Calculated properties

Sn<sub>4</sub>AlGaRb<sub>2</sub> [Cc, #9]
functional: HSE06
calculated VBM–CBM gap: 0.69 eV

Ti<sub>4</sub>AgTe<sub>8</sub> [F-43m, #216]
functional: r²SCAN+rVV10
calculated VBM–CBM gap: 0.00 eV

RaCa<sub>6</sub>O<sub>17</sub>P<sub>4</sub> [R-3m, #166]
functional: HSE06
calculated VBM–CBM gap: 6.04 eV

HgMgTe<sub>2</sub> [R3m, #160]
functional: GW (G₀W₀@r²SCAN)
calculated VBM–CBM gap: 1.19 eV

GaBNSb [Cmm2, #35]
functional: HSE06+D3(BJ)
calculated VBM–CBM gap: 0.00 eV

In8TeSeS2 [Pmm2], 1 + 1 superlattice
functional: r²SCAN+SOC
calculated VBM–CBM gap: 0.00 eV

C<sub>14</sub>H<sub>8</sub>F<sub>6</sub>N<sub>2</sub> [P2<sub>1</sub>/c, #14]
functional: HSE06
calculated VBM–CBM gap: 3.08 eV

AlWNb [Imma, #74]
functional: HSE06
calculated VBM–CBM gap: 0.00 eV

TiS<sub>2</sub> [R-3m, #166]
functional: rVV10
calculated VBM–CBM gap: 0.00 eV
measured: TiS2 (C6, P-3m1): optical gap = 0.7 eV (298 K, Ti1+xS2, x near 0)

AgSrSb [P6<sub>3</sub>mc, #186], on the lattice of CaAgSb
functional: LDA
calculated VBM–CBM gap: 0.00 eV

ZnCd3S4 [P-43m]
functional: HSE06
calculated VBM–CBM gap: 2.15 eV

Ta5Ti6NbAl12 [I4/mmm]
functional: HSE06
calculated VBM–CBM gap: 0.00 eV

Tb5As2O10Cl [C2/m]
functional: r²SCAN
remark: 4f levels left out
calculated VBM–CBM gap: 3.66 eV

Ni<sub>4</sub>BaO<sub>8</sub> [R-3m, #166]
functional: r²SCAN+U
calculated VBM–CBM gap: 0.47 eV

RaVF6 [C2/m]
functional: HSE06
calculated VBM–CBM gap: 3.24 eV

CaH<sub>2</sub>CdO<sub>2</sub>Cl<sub>2</sub> [P3m1, #156]
functional: r²SCAN+D4
calculated VBM–CBM gap: 3.98 eV

ThAsH [P6<sub>3</sub>/mmc, #194]
functional: HSE06
calculated VBM–CBM gap: 1.15 eV

BiMnOsO6 [P42nm]
functional: HSE06
calculated VBM–CBM gap: 0.00 eV

C<sub>6</sub>H<sub>3</sub>Cl<sub>3</sub> [C2/c, #15], -0.8% biaxial strain in the (001) plane
functional: DSH
calculated VBM–CBM gap: 6.66 eV

ZrNa<sub>2</sub>Se<sub>3</sub> [C2/m, #12]
functional: HSE06
calculated VBM–CBM gap: 2.08 eV

Lu0.65Bi0.35VO4 [I41/a], random alloy
functional: HSE06
calculated VBM–CBM gap: 3.64 eV

Y3ZnGa2 [P-3m1]
functional: HSE06
calculated VBM–CBM gap: 0.00 eV

BiGa<sub>3</sub> [Pbcm, #57]
functional: r²SCAN+rVV10
calculated VBM–CBM gap: 0.00 eV

InAsO<sub>3</sub> [R3m, #160]
functional: PBE0
calculated VBM–CBM gap: 4.98 eV

W<sub>2</sub>Nb<sub>2</sub>O<sub>11</sub> [R-3m, #166]
functional: DD-r²SCANH
calculated VBM–CBM gap: 4.65 eV

CuGaSnSe4 [I-4]
functional: evGW0@PBEsol
calculated VBM–CBM gap: 1.40 eV
measured: CuGaSnSe4 (tetragonal): band gap = 1.42 eV

LuNiCuZn [R3m]
functional: GGA-PBEsol
calculated VBM–CBM gap: 0.00 eV

HgCd4SeTe4 [R3m]
functional: MN15
calculated VBM–CBM gap: 1.59 eV

InNi<sub>3</sub>Zn<sub>2</sub> [R-3m, #166]
functional: r²SCAN
calculated VBM–CBM gap: 0.00 eV

Zn<sub>2</sub>MgO<sub>3</sub> [Imm2, #44]
functional: G0W0 with spin-orbit coupling
calculated VBM–CBM gap: 3.83 eV
measured: Zn2MgO3 (alloy, P63mc): band gap = 3.99 eV (film, optical transmission)

Ni<sub>6</sub>VTa [Cmmm, #65], +3% uniaxial strain along [100]
functional: HISS
calculated VBM–CBM gap: 0.00 eV

B<sub>3</sub>As<sub>2</sub>Bi [P3m1, #156]
functional: HSE06
calculated VBM–CBM gap: 0.80 eV